First-principles data

TaNiS5 (Cmcm, #63) by r2SCAN+rVV10 -> imaginary part of the interband dielectric function at 3 eV 6.7, imaginary part of the interband dielectric function at 5 eV 8.3
palladinite (palladium oxide), at T = 600 K by r2SCAN -> cubic anharmonic force as a percentage of the harmonic force at classical thermal displacements 20, percentage of the inverse lifetime of heat-carrying phonons due to four-phonon collisions 18, percentage of lattice thermal conductivity from wave-like tunnelling 0.00
LaAgZnAs2 (P3m1, #156) by HSE06 + SOC -> thermoelectric power of the undoped crystal at 600 K 71 μV/K, thermoelectric power of the undoped crystal at 900 K 44 μV/K
sillenite Bi12GeO20, holes by r2SCAN + SOC -> Seebeck coefficient S at T = 900 K and doping concentration 1e+18 cm⁻³ 770 μV/K, Seebeck coefficient S at T = 900 K and doping concentration 1e+19 cm⁻³ 571 μV/K, Seebeck coefficient S at T = 900 K and doping concentration 1e+20 cm⁻³ 374 μV/K, Seebeck coefficient S at T = 900 K and doping concentration 1e+21 cm⁻³ 183 μV/K
ordered MnSi0.5Ge0.5 (P2_1, #4), (001) biaxial strain, ε = -1.6% by PBEsol -> magnetic moment per atom 0.48 μB per atom; vs measured: unstrained MnSi0.5Ge0.5 (alloy, B20 cubic chiral, P213): saturation moment per atom 0.5 μB (high-field magnetization)
RbTi2Br9 (P2/c, #13), Al_{Ti} center by r2SCAN+rVV10 with HSE06 band edges (remark: further charges may be stable) -> zero-phonon line for electron capture in charge state 0 1.46 eV, reorganisation energy λ for electron capture by a centre of charge 0 0.74 eV, average vibrational quantum for electron capture by a centre of charge 0 21 meV, lower limit on the Huang–Rhys factor for electron capture by a center of charge 0 34.2, classical barrier for electron capture by multiphonon emission at a center of charge 0 0.18 eV, vertical emission energy for radiative electron capture by the 0 state 0.73 eV
LaAm4N5 (I4/m, #87) by HSE06 -> calculated bandgap 0.00 eV
Cs2CrCl4 (cesium tetrachlorochromate(II)) (I4/mmm, #139) by r2SCAN+rVV10 -> magnetic moment per atom 0.57 μB per atom